Computed values

| formula | space group | system | method | remark | result | expt. |
|---|---|---|---|---|---|---|
| PbRuTeO6 | P312, No. 149 | - | DFT-PBEsol | - | lowest zone-center optical phonon frequency (negative if imaginary) 79.78 cm^-1 | - |
| Sc3Ni2Ge4 | C2/m, No. 12 | - | DFT-r2SCAN | - | absorptive part of the interband relative permittivity at 3 eV 15; absorptive part of the interband relative permittivity at 5 eV 11 | - |
| Mn3Ga2Si4 | Cmcm | - | DFT-PBEsol | - | ρ_calc 6.13 g/cm³; E_compound − E_competing phases 56 meV atom⁻¹; density of states at the Fermi energy 0.26 per eV per atom | - |
| Ag3SbSe2S2 | C2, No. 5 | Sr(Ag), 2a site (0, 0, 0), most favorable growth conditions for the defect | r2SCAN+rVV10 with HSE06 band edges | further charges may be stable | E_f(q = +1, E_F = E_VBM) 0.59 eV; E_f(q = 0, E_F = E_VBM) 1.66 eV | - |
| beta-Ga2O3 | C2/m | Li on Ga's site next to N on O's site | DFT-r2SCAN | Li_Ga–N_O(+5) has rearranged away from the named sites; the host may rearrange around Li_Ga–N_O(+5); Li_Ga–N_O(+5) may not be converged | pair binding energy (Li(Ga)^{•} + N(O)^{••••} ⇌ (Li(Ga)–N(O))^{•••••}, isolated defects minus complex) 3.37 eV | - |
| Sr2Ag6Sn | P-3m1, No. 164 | - | DFT-r2SCAN | - | bulk modulus 58 GPa | - |
| BaPtGe3 | I4mm, No. 107 | - | DFT-r2SCAN | - | avg. on-site spring constant k of Ba 89 N/m; avg. on-site spring constant k of Pt 135 N/m; avg. on-site spring constant k of Ge 98 N/m | - |
| layered LiRhO2 | R-3m | - | DFT-r2SCAN | - | shear modulus 57 GPa; tensile modulus 151 GPa | - |
| ScSbTe3 | R3m | - | r2SCAN+D3 | - | calculated ΔE (lowest direct gap − fundamental gap, free-standing 1L) 0.02 eV; monolayer ionization potential 5.27 eV; work function difference ΔΦ between the two faces of a free-standing layer 1.30 eV; calculated band gap shift of the free-standing single layer relative to the bulk 0.46 eV; areal magnetization of an isolated monolayer 0 μB per nm² | - |
| claudetite (As2O3) | P21/c, No. 14 | - | r2SCAN+D4 | - | V/N 15.5 Å3/atom | volume = 16.34 Å³/atom (298 K, diffraction) |
| La2Zn3Ga4Al | P-4m2, No. 115 | - | DFT-r2SCAN | - | bulk modulus 80 GPa | - |
| NdMnOTe2 | C2/m | - | DFT-PBEsol | - | magnetic moment 1.38 μ_B/atom | - |
| WRu3CoSi5 | P4mm | -2.4% biaxial strain in the (001) plane | DFT-HSE06 | - | density of states within about 0.2 eV of the Fermi energy 0.359 states/eV per atom; strain-induced change in total energy 25.12 meV atom⁻¹; mean in-plane stress σ_∥ (positive = tensile) -13.77 GPa | - |
| Ca3Zr2O7 | Cmc21, No. 36 | - | DFT-r2SCAN | - | ρ_calc 4.26 g/cm³; E_compound − E_competing phases 24 meV atom⁻¹; atomisation energy per atom 6.64 eV/atom | - |
| AgGeSbO5 | C2/c, No. 15 | - | DFT-r2SCAN | - | convex hull distance ΔE_hull 17 meV atom⁻¹; atomisation energy per atom 4.32 eV/atom; ρ_calc 6.24 g/cm³; E_form (SOC) -1.377 eV/atom | - |
| RbTcF6 | Fm-3m, No. 225 | +2% biaxial strain parallel to (110) | PET-OMat-S (machine-learned potential) | without LO-TO splitting | highest phonon wavenumber at q = 0 (without LO–TO splitting) 625 cm^-1 | - |